r²SCAN predicts that tetragonal Cu2 Mn1 Sb1 (No. 123) has a density of states at the Fermi level with spin-orbit coupling of 0.42 per eV per atom.
r²SCAN predicts that tetragonal Ge1 O5 Sr3 (No. 130) has a shear modulus G of 42.5 GPa, an elastic modulus of 101 GPa, a Poisson ratio of 0.19, a theoretical density of 4.96 g/cc, an inverse volume compressibility of 47.1 GPa and a universal anisotropy factor A_U of 1.1.
HSE predicts that orthorhombic Ba1 F5 Ni1 (No. 19) has a theoretical smallest direct gap of 3.19 eV.
r²SCAN predicts that CaMg2SbN (P4/mmm) has a √⟨u²⟩ per Cartesian component for Ca at 0 K of 0.046 Å, a √⟨u²⟩ per Cartesian component for Mg at 0 K of 0.062 Å, a √⟨u²⟩ per Cartesian component for Sb at 0 K of 0.039 Å and a √⟨u²⟩ per Cartesian component for N at 0 K of 0.057 Å.
r²SCAN gives orthorhombic Cs₂C₃HO₃N₃·2H₂O (No. 44) a bulk elastic modulus of 23 GPa.
MACE-MPA-0 (machine-learned potential) predicts that rhombohedral Al1 Mo3 Nb3 V1 (No. 146) has an atomic volume of 16.5 Å³ per atom.
r²SCAN predicts that Pd4Ni (Immm) (remark: doubtful: the result may have an error that comes from the set-up or the analysis) has a lowest zone-center optical phonon frequency (negative if imaginary) of -275.1 cm-1.
r²SCAN gives tetragonal Al4 Ba1 F4 O16 Sr11 (No. 89) an electron Fröhlich parameter α_e of 2.79, a polaron binding energy E_pol (electron) of 142 meV, an effective mass of the electron polaron of 0.74 m0, a hole–LO-phonon Fröhlich coupling α_h of 6.57 and a mean LO phonon frequency ω_LO of 49 meV.
r2SCAN with HSE06 band edges predicts that a N_O center in orthorhombic O16 Sn7 Ti1 (No. 71) (site 8l at 0 0.19 0.12, in the growth that favours it most) (remark: further charges may be stable) has a ΔE_f(q = 0) with the Fermi energy at the VBM of 2.83 eV and a ΔE_f(q = -1) with the Fermi energy at the VBM of 4.97 eV.
r2SCAN with HSE06 band edges gives a C_N center in orthorhombic Ge2 N2 O1 (No. 36) (in equilibrium with the phases into which the crystal would decompose) (remark: further charges may be stable) a ΔE_f(q = 0) with the Fermi energy at the VBM of 2.50 eV and a ΔE_f(q = -1) with the Fermi energy at the VBM of 5.03 eV.
r²SCAN gives rhombohedral La6 O12 U1 (No. 148) a frequency of the most intense Raman mode of 691 cm-1, an area percentage of the strongest Raman peak of 23, a Raman efficiency dS/dΩ of the most intense line of 230 ×10⁻⁹ per cm per sr, a Raman scattering efficiency integrated over the whole spectrum of 1000 ×10⁻⁹ per cm per sr and an average electronic permittivity ε_el of 4.29.
r2SCAN+U predicts that trigonal Ca1 Cl6 Rb1 U1 (No. 163) has a minimum Ca–Cl interatomic distance of 2.74 Å, a minimum U–Cl interatomic distance of 2.78 Å and a minimum Rb–Cl interatomic distance of 3.32 Å.
r²SCAN gives the chalcopyrite CaGeN₂(100) surface (N termination above half a layer of N and Ca₂Ge₂) a change in distance of the outermost N atoms from the slab midplane on relaxation of -0.49 Å.
HISS predicts that orthorhombic Cl1 Ge1 H3 (No. 36) (at 4.5 GPa) has a theoretical minimum direct energy gap of 6.671 eV.
rVV10 predicts that Co5CuAl4 (P4/mmm) (at 10 GPa) has an atomic volume of 11.1 Å³ per atom.
r²SCAN gives a Mg contact to InGaP₂(110) an interfacial energy γ of -1.01 J/m^2.
r2SCAN+D3(BJ) gives monoclinic Hf2 Se8 Sn1 Ti1 (No. 12) a D(E) averaged from about 0.4 eV below to about 0.4 eV above E_F of 0.194 states/eV per atom and an ω_max(Γ) of the simulation cell of 282.9 cm-1.
r²SCAN gives trigonal Ag2 Li1 Pu1 Sb2 (No. 164) a ΔE_f of -0.55 eV atom⁻¹.
r2SCAN+U and HSE06 gives rhombohedral Cr1 La3 Mn3 O12 Sr1 (No. 146) a frequency ω of the strongest infrared-active mode of 385 cm-1, a band strength A of the most intense IR absorption of 5507 km/mol, a summed IR intensity ΣI_IR of 26825 km/mol and a highest LO frequency of the IR-active modes of 727 cm-1.
r²SCAN predicts that tetragonal La1 Ni1 P2 Ru1 (No. 119) has an unscreened Drude plasma frequency ħω_p of 3.06 eV, a lowest principal unscreened plasma frequency of 2.66 eV, a lowest-energy plasmon of 16.56 eV, a solar absorptance at zero transmittance of 44 %, a visible light transmission (VLT) through a 10 nm film of 30 % and a width of the energy range where the principal components of Re ε differ in sign of 0.00 eV.
HSE06@PBE gives trigonal Ga1 In1 P2 (No. 156) (-3% biaxial strain in the (0001) plane) a theoretical minimum direct energy gap of 1.538 eV. Measurements on unstrained Ga0.5In0.5P (alloy, F-43m) find a band gap of 1.85 eV (direct).
r²SCAN gives amorphous La₀.₅₁Sc₀.₃₅Lu₀.₁₄O₁.₅ (remark: a learned potential made the glass) a static relative permittivity of 22.4.
optB88-vdW gives Zr2PtS3Se3 (P3m1) an atomic volume of 23.4 Å³ per atom.
r2SCAN+rVV10 predicts that triclinic C₁₄H₆Ag₂N₂NiO₁₀ (No. 2) has an exfoliation energy normalised by in-plane area of 24.7 meV/Å², an exfoliation energy E_exf of 31 meV per atom, an ionization potential of the 2D sheet of 3.83 eV and a 1L electron affinity of 1.81 eV.
r²SCAN gives trigonal B1 Ba2 Br1 O3 (No. 164) a formation energy relative to the convex hull of 0.0 meV per atom, an E_coh of 5.84 eV atom⁻¹ and a theoretical density of 4.68 g/cc.
HSE predicts that a Pb_Bi center in tetragonal Bi1 Cu1 O1 Se1 (No. 129) has a (0/-) acceptor level above the valence band of 0.00 eV and a (0/-) acceptor level below the conduction band of 1.13 eV.
an estimate of Ce³⁺'s light (PBEsol ΔSCF and a learned potential's force constants, scaled to measurement) predicts that tetragonal Be2 Ca1 N10 O1 P4 Y2 (No. 100) has an estimated Ce³⁺ 5d→4f emission energy of 3.20 eV.
MACE-MPA-0 (machine-learned potential) predicts that Cu2CdSnSTe3 (Cm) has a lowest zone-center optical phonon frequency (negative if imaginary) of 45.59 cm-1.
r²SCAN gives tetragonal C1 Ga1 La2 Y1 (No. 123) an unscreened Drude plasma frequency ħω_p of 1.72 eV, a lowest principal unscreened plasma frequency of 1.66 eV, a lowest-energy plasmon of 7.67 eV, a solar absorptance at zero transmittance of 50 %, a visible light transmission (VLT) through a 10 nm film of 27 % and a width of the energy range where the principal components of Re ε differ in sign of 0.00 eV.
r2SCAN+rVV10 with HSE06 band edges gives a film of Ba₂NF(101̄4) [R3̄m] on GeTe(110) [Fm3̄m] a valence band discontinuity ΔE_v (positive if higher in Ba₂NF) of -1.17 eV and a conduction band discontinuity ΔE_c (positive if higher in Ba₂NF) of 0.38 eV.
r2SCAN + spin-orbit coupling gives electron transport in trigonal Cs2 F6 Hf1 (No. 164) a thermoelectric power (TEP) at 900 K with doping of 1e+18 per cubic centimetre of -759 μV/K, a thermoelectric power (TEP) at 900 K with doping of 1e+19 per cubic centimetre of -560 μV/K, a thermoelectric power (TEP) at 900 K with doping of 1e+20 per cubic centimetre of -365 μV/K and a thermoelectric power (TEP) at 900 K with doping of 1e+21 per cubic centimetre of -185 μV/K.
rVV10 predicts that WZ AlAs (-1% uniaxial strain along [0001]) has an average electron effective mass of 0.18 m0. Experiment gives unstrained AlAs (F-43m) an electron mass of 0.35 m_e (density-of-states, approximate).